Formula	Space group	Case	Method	V/N [A^3/atom]	observed
cubic Laves phase Zn<sub>2</sub>Hf	-	-	PET-MAD-S 1.6 (machine-learned potential)	15.9	volume = 16.34 Å³/atom (diffraction)
VCrF<sub>5</sub>	C2/c	-	PBE	12.7	-
Hf<sub>2</sub>CaPbO<sub>6</sub>	P4/mmm	external pressure of 3 GPa	PET-MAD-S 1.6 (machine-learned potential)	13.6	-
lutetium oxychloride	C2/m	-	r2SCAN	19.8	-
SrSbH	P4/nmm	-	r2SCAN+rVV10	25.4	-
Au<sub>4</sub>SrNa	P6/mmm	-	PBEsol	22.2	-
W<sub>2</sub>LuCsO<sub>8</sub>	P-3m1	-	HSE06	21.8	W2LuCsO8 (P2/c): volume = 14.43 Å³/atom (diffraction)
SnRb<sub>2</sub>Te<sub>5</sub>	I4/mcm	-	r2SCAN+rVV10	36.5	-
MgLi<sub>4</sub>Si	P6/mmm	-	PBE	16.0	-
hcp lutetium	-	external pressure of 4 GPa	PET-MAD-S 1.6 (machine-learned potential)	25.9	Lu (P63/mmc) at ambient pressure: volume = 29.50 Å³/atom (diffraction)
MgSrP<sub>2</sub>Se<sub>6</sub>	Pc	-	r2SCAN+rVV10	24.6	-
rhombohedral yttrium oxyfluoride	R-3m	-	PET-OMat-S (machine-learned potential)	13.4	volume = 13.10 Å³/atom (diffraction)
rhodium aluminide	P6<sub>3</sub>/mmc	-	PBEsol	13.8	-
cesium tellurium iodide	Fm-3m	biaxial ε<sub>∥</sub> = +2.4%, (001) plane	SevenNet-l3i5 (machine-learned potential)	50.3	-
LiB<sub>13</sub>C<sub>2</sub>	Imma	-	r2SCAN	7.7	-
Zn<sub>3</sub>BeS<sub>4</sub>	P-43m	-	PBE	18.6	-